SnScAuTe3 (Cmcm) by r2SCAN+rVV10 -> mean atomic volume 27.9 Å^3/atom
Ga3V (I4/mmm) by HISS -> mean atomic volume 14.1 Å^3/atom
YGaSi (P3m1) by r2SCAN -> mean atomic volume 19.7 Å^3/atom
V2Se3 (P1) by r2SCAN -> mean atomic volume 21.0 Å^3/atom
Rh2ZrHfSb2 (R3m) by r2SCAN -> mean atomic volume 20.6 Å^3/atom
C3H3BrN2O3 (P2_1/m) by rVV10 -> mean atomic volume 11.7 Å^3/atom
Hg3In2Se5S (R3) by r2SCAN+rVV10 -> mean atomic volume 28.0 Å^3/atom
fluorite-type SrCl2 by vdW-DF-cx -> mean atomic volume 27.8 Å^3/atom [lab value: volume 28.23 Å³/atom (diffraction)]
SnAuMgSc (Pmmm) by r2SCAN -> mean atomic volume 20.1 Å^3/atom
Rh2GdSi2 (I4/mmm) by vdW-DF-cx -> mean atomic volume 16.2 Å^3/atom
Fe5P4O16 (P-1) by r2SCAN+U -> mean atomic volume 11.7 Å^3/atom
Y2LaF3At6 (Cm) by PET-MAD-S 1.6+D3(BJ) (machine-learned potential) -> mean atomic volume 30.3 Å^3/atom
PbTi8 (I4/mmm) by r2SCAN -> mean atomic volume 18.0 Å^3/atom
NaRbS (P4/nmm) by r2SCAN -> mean atomic volume 27.7 Å^3/atom [lab value: volume 27.78 Å³/atom (diffraction)]
DyTm5N6 (C2/m) by r2SCAN -> mean atomic volume 13.8 Å^3/atom
AgMgCaSr (F-43m) by r2SCAN -> mean atomic volume 30.5 Å^3/atom
GaCoFeMn (I-4m2), SL with (m, n) = (3, 3) by r2SCAN -> mean atomic volume 12.4 Å^3/atom
Cd2GeTe4 (I-4) by r2SCAN+rVV10 -> mean atomic volume 32.8 Å^3/atom
IrLaAs (I4_1md) by HSE06 -> mean atomic volume 21.9 Å^3/atom
Fe2Sc3Ge3 (Cmcm) by r2SCAN -> mean atomic volume 17.1 Å^3/atom
NbFr2OCl5 (I4mm) by r2SCAN+rVV10 -> mean atomic volume 30.1 Å^3/atom
TaLaON2 (P2_1/c) by r2SCAN -> mean atomic volume 13.2 Å^3/atom
KAg(NO3)F (Imm2) by r2SCAN -> mean atomic volume 14.9 Å^3/atom
K2Te4O9 (P2_1/c) by r2SCAN -> mean atomic volume 17.4 Å^3/atom